Simulation summary

- glassy SiOxNy (O:N = 36:64): r2SCAN+rVV10 (remark: a learned potential made the glass) Cahill-Pohl minimum thermal conductivity at 300 K 1.5 W/(m·K), high-temperature limit of the Cahill-Pohl minimum thermal conductivity 2.1 W/(m·K), speed of sound (longitudinal) 9.11 km s⁻¹, transverse sound speed c_T 5.22 km s⁻¹
- delafossite CoO₂Pt, +1.5% uniaxial strain along [0001]: AM05 electronic density of states near the Fermi level (within about 0.2 eV) 0.256 states/eV per atom, avg. Fermi velocity v_F 4.808 10⁵ m/s, strain-induced change in total energy 3.915 meV atom⁻¹, longitudinal stress in uniaxial tension (+) or compression (−) 8.064 GPa
- SnTe (tin telluride) [No. 62]: r2SCAN+rVV10 m_e* 0.18 mₑ
- ClO₂ (chlorine dioxide) [No. 61]: r2SCAN+rVV10 E_hull 196 meV atom⁻¹, cohesion energy 2.25 eV per atom, theoretical density 2.47 g cm⁻³
- Sc3ZrTi2N6 [C2/m]: r2SCAN abs(C_Q) for Ti 3.44 MHz, highest zero-field quadrupole resonance frequency of the Ti nuclei 0.735 MHz
- ordered Mo₀.₇₅W₀.₂₅Se₂ [No. 8]: r2SCAN+D3(BJ) calculated electronic band gap 1.01 eV
- PaPmS₆Sr₂ [No. 14]: r2SCAN+rVV10 formation energy from the elements -2.24 eV per atom
- CoNi [No. 221]: PBEsol magnetic moment per atom 1.17 Bohr magnetons per atom; vs experiment: Co0.5Ni0.5 (alloy, Fm-3m): saturation moment per atom 1.14 μB
- C₈H₁₅N₅O₈ [No. 2]: r2SCAN+SOC energy separation of the spin-split valence bands 0.00 meV, k-linear spin-splitting coefficient of the valence band 0.00 eV Å, conduction-band spin splitting Δ_c 0.00 meV, conduction-band spin-splitting constant α 0.00 eV Å
- Mg₃PdZn₂ [No. 123]: r2SCAN interband ε_2 at 3 eV 5.5, interband ε_2 at 5 eV 2.2
- DyCoC2 [Amm2]: r2SCAN L* value 65, C* value in CIELAB color space 7
- C₆H₂Cl₂O₄ [No. 14], -2% biaxial strain in the (001) plane: r2SCAN directional harmonic mean hole mass ⟨1/m_h*⟩⁻¹ 3.442 mₑ
- LaPdScSe₃ [No. 11]: r2SCAN+SOC (remark: The undoped crystal's own electrons and holes change the coefficient by 10 μV/K or more up to 10²⁰ per cm³ at 300 K, up to 10²⁰ at 600 K and up to 10²⁰ at 900 K, and the second set's often at heavier doping and lower temperature too. Those values, of which some even have their sign reversed, hang on the overlap, and on giving electrons and holes the same relaxation time. r2SCAN can close a real gap. HSE06 gives these bands a gap of 0.21 eV) intrinsic S at 300 K -19 μV/K, intrinsic S at 600 K -33 μV/K, intrinsic S at 900 K -49 μV/K
- Br₄LiNi [No. 14]: r2SCAN+U+rVV10 nearest-neighbour bond length d(Ni–Br) 2.42 Å, nearest-neighbour bond length d(Li–Br) 2.61 Å
- antifluorite potassium hexachloroplatinate, platinum monovacancy: HSE06 (remark: further charges may be stable) transition level (+2/0) above E_v 1.39 eV, transition level (+2/0) below E_c 1.68 eV, acceptor level (0/-1) above E_v 2.36 eV, acceptor level (0/-1) below E_c 0.70 eV, double acceptor level (-1/-2) above E_v 2.71 eV, double acceptor level (-1/-2) below E_c 0.36 eV
- In2GaAs3 [I-4m2], electrons: r2SCAN+SOC (remark: The undoped crystal's own electrons and holes change the coefficient by 10 μV/K or more up to 10¹⁸ per cm³ at 600 K and up to 10¹⁸ at 900 K, and the second set's often at heavier doping and lower temperature too. Those values hang on the gap, and on giving electrons and holes the same relaxation time. r2SCAN usually makes a gap too narrow. HSE06 gives these bands a gap of 0.49 eV) S at carrier concentration 1e+18 cm⁻³ and T = 600 K -140 μV/K, S at carrier concentration 1e+19 cm⁻³ and T = 600 K -66 μV/K
- B₃Ir [No. 194], (101̄1)-oriented surface: r2SCAN specific surface energy 1.88 J/m2
- ordered CuGaTe₀.₅S₁.₅ [No. 5], vanadium substitutional on copper, in the growth that favours it most: r2SCAN with HSE06 band edges formation energy at the VBM for charge state +2 0.19 eV, formation energy at the VBM for charge state +1 0.47 eV, formation energy at the VBM for charge state 0 2.16 eV, formation energy at the VBM for charge state -1 3.35 eV, formation energy at the VBM for charge state -2 5.70 eV
- OSc₃Ta [No. 221]: HSE06 calculated electronic band gap 0.00 eV
- AlBaIrO₆ [No. 149]: r2SCAN E_hull 80 meV atom⁻¹, cohesion energy 5.26 eV per atom, theoretical density 5.85 g cm⁻³, formation energy with SOC -1.956 eV per atom
- CuO (cupric oxide) [No. 2]: r2SCAN+U magnetic moment per atom 0.00 Bohr magnetons per atom
- La2Ir3AgAs4 [P-4m2]: r2SCAN electronic density of states N(E_F) with SO coupling 0.40 per eV per atom
- Cs₂Np₂PuTe₆ [No. 12]: HSE06 calculated single-spin-channel band gap 2.64 eV
- TlInSe₂ (thallium indium diselenide) [No. 227], (100)-oriented surface: r2SCAN specific surface energy 0.20 J/m2
- N₂STh₂ [No. 164], n-type conduction: r2SCAN+SOC S at carrier concentration 1e+18 cm⁻³ and T = 600 K -547 μV/K, S at carrier concentration 1e+19 cm⁻³ and T = 600 K -351 μV/K, S at carrier concentration 1e+20 cm⁻³ and T = 600 K -172 μV/K, S at carrier concentration 1e+21 cm⁻³ and T = 600 K -81 μV/K
- AlCdCuS₃ [No. 8], p-type transport: r2SCAN+SOC (remark: The undoped crystal's own electrons and holes change the coefficient by 10 μV/K or more up to 10¹⁸ per cm³ at 900 K, and the second set's often at heavier doping and lower temperature too. Those values hang on the gap, and on giving electrons and holes the same relaxation time. r2SCAN usually makes a gap too narrow. HSE06 gives these bands a gap of 1.93 eV) maximum PF/τ at 300 K 14 ×10¹⁰ W/(m K² s), maximum PF/τ at 600 K 24 ×10¹⁰ W/(m K² s), maximum PF/τ at 900 K 32 ×10¹⁰ W/(m K² s)
- Ba₂Ga₃MgPd₄ [No. 115]: r2SCAN σ_abs/V for a small spherical nanoparticle in water at λ = 400–700 nm 31 μm²/μm³, σ_abs/V for a small spherical nanoparticle in water at λ = 700–1350 nm 5.4 μm²/μm³
- MnC6O6N2H6S2F6 [P-1]: r2SCAN+U+rVV10 shifted to the HSE06 gap RI (long-wavelength limit) 1.55, ion-clamped dielectric constant 2.39, index of refraction at 589 nm 1.56, optical anisotropy Δn in the long-wavelength limit 0.156, birefringence Δn at 589 nm 0.165, Abbe's number 64
- CuLaP [No. 187]: r2SCAN interband ε_2 at 0.5 eV 0.31, interband ε_2 at 0.75 eV 1.9, interband ε_2 at 1 eV 6.4, interband ε_2 at 1.25 eV 11, interband ε_2 at 1.5 eV 15, interband ε_2 at 2 eV 15
- stannite Cu2CdSnSe4 [I-42m], -2.4% biaxial strain in the (100) plane: HSE06 calculated electronic band gap 0.68 eV; vs experiment: unstrained Cu2CdSnSe4 (I-42m): band gap 0.96 eV
- Mo₂C (dimolybdenum carbide) [No. 60]: r2SCAN theoretical density 9.09 g cm⁻³, decomposition energy (negative if stable) -27 meV atom⁻¹, cohesion energy 6.42 eV per atom, total DOS at the Fermi energy 0.52 per eV per atom; vs experiment: density 8.9 g/cm³ (α); Mo2C (β, hexagonal, P63/mmc): cohesive energy 7.18 eV per atom (atomization energy from thermochemical data at 298 K)
- As₂Ga₂InSb [No. 44], (100)-oriented surface, 8.4 Å film: MS2 surface EA 3.88 eV